BiF3 (space group Fm-3m), compare: structure by LDA => volume V calculated within the local density approximation (LDA) 11.12 Å³/atom, E_form calculated within the LDA -2.465 eV atom⁻¹ [experiment: volume 12.10 Å³/atom (295 K, diffraction), formation enthalpy -904 kJ/mol (cubic)]
Cs4MnS4 (space group P-1), compare: mixture by LDA => volume V calculated within the local density approximation (LDA) 31.38 Å³/atom, E_form calculated within the LDA -0.963 eV atom⁻¹, LDA max. site moment 3.37 Bohr magnetons